Calculated properties

Q: What does r2SCAN give for the dilute limit of Mo doping in MoNb$_{15}$B$_{16}$ in Cmm2?
A: The dopant heat of solution ΔH$_{sol}$ is -0.31 eV, the enthalpy of solution of the dopant at saturation is 0.00 eV, the volume change per dopant atom is -2.5 Å3 and the E$_{b}$ (solute–vacancy) is 0.35 eV.

In the lab, SrTiO3 (cubic perovskite, Pm-3m) shows a surface ionisation energy of 7.5 eV ((001) face, photoelectron spectroscopy).
Task: estimate the r2SCAN result for a (11$\bar{2}$0) slab of strontium titanate (SrTiO$_{3}$) in R$\bar{3}$c (terminated by 2 O over O, from the bulk band edges).
Answer: surface ionization energy 6.5 eV

Q: What does r2SCAN shifted to the HSE06 gap + spin-orbit coupling give for Li2TeCl6 in P-31m?
A: The refractive index for 589 nm light polarised normal to the c axis is 2.28 and the refractive index n$_{c}$ at 589 nm is 2.21.

Task: estimate the r2SCAN result for ordered TaGa$_{0.75}$Al$_{0.25}$ in Pmm2 (+0.5% [001] uniaxial strain).
Answer: largest Ga–ligand distance in the first coordination shell 2.937 angstrom and avg. transverse strain ε$_{T}$ -0.131 %

Task: estimate the r2SCAN result for PuCuBa$_{2}$O$_{6}$ in I4/m.
Answer: energy above the convex hull 5 meV per atom, cohesive energy per atom 5.41 eV/atom, mass density 7.76 g cm⁻³ and formation energy with SOC -2.638 eV/atom

Task: estimate the r2SCAN result for FeScSi$_{3}$ in I4mm.
Answer: bulk elastic modulus 133 GPa

Task: estimate the r2SCAN+rVV10 result for TiLiRbI$_{6}$ in P312.
Answer: calculated smallest direct band-gap energy E$_{g}$,dir 1.25 eV and calculated energy gap including spin-orbit interaction 0.96 eV

Task: estimate the r2SCAN+rVV10 result for Bi$_{2}$Au$_{2}$Ca$_{3}$ in Cmmm.
Answer: mean Bader charge on calcium atoms 1.40 e, mean Bader charge on gold atoms -0.98 e and mean Bader charge on bismuth atoms -1.12 e

Q: What does r2SCAN+rVV10 give for C$_{13}$H$_{10}$ClNO in P$\bar{1}$?
A: The C$_{44}$ is 7.5 GPa, the C$_{55}$ is 9.1 GPa, the C$_{66}$ is 9.0 GPa, the C$_{14}$ is 1.3 GPa, the C$_{15}$ is -1.1 GPa and the C$_{16}$ is 0.7 GPa.

Q: What does HSE06 give for paraelectric barium aluminate (remark: doubtful: the result may have an error that comes from the set-up or the analysis; without LO-TO splitting)?
A: The ω$_{max}$(Γ) is 974 cm^-1.

Task: estimate the r2SCAN result for ZnLa$_{2}$Si in Imm2.
Answer: formation energy per atom -0.5 eV/atom

Q: What does r2SCAN give for Mn5GaSe8 in F-43m?
A: The EFG tensor eigenvalue V$_{zz}$ for Ga is 0.00 ×10²¹ V/m².

Task: estimate the HSE06 + spin-orbit coupling result for chalcopyrite CuGaTe2 in I-42d.
Answer: σ/τ (undoped, 600 K) 3.5e-05 ×10¹⁸ per Ω m s and σ/τ (undoped, 900 K) 0.0037 ×10¹⁸ per Ω m s

Q: What does r2SCAN+rVV10 give for SnNiTe$_{4}$ in P2/m?
A: The σ$_{abs}$/V for a small spherical nanoparticle in water at λ = 400–700 nm is 19 μm²/μm³ and the σ$_{abs}$/V for a small spherical nanoparticle in water at λ = 700–1350 nm is 3.8 μm²/μm³.

Task: estimate the r2SCAN result for CuNiMg$_{2}$Ge$_{2}$ in Ibam.
Answer: bare Drude plasma energy 5.34 eV, lowest unscreened intraband plasma energy over electric-field directions 4.69 eV, energy of the lowest-lying plasmon 15.80 eV, localized surface plasmon resonance quality factor −ε$_{1}$/ε$_{2}$ at 633 nm 0.27, solar absorptance at zero transmittance 39 % and daylight transmission at 10 nm thickness 47 %

Q: What does r2SCAN give for GdVO4 in I41/a?
A: The EFG tensor eigenvalue V$_{zz}$ for Gd is -7.85 ×10²¹ V/m², the electric field gradient asymmetry η at the gadolinium nucleus is 0.00, the magnitude of C$_{Q}$(Gd) is 241 MHz, the highest Gd NQR frequency is 120 MHz, the EFG tensor eigenvalue V$_{zz}$ for V is 4.63 ×10²¹ V/m² and the electric field gradient asymmetry η at the vanadium nucleus is 0.00.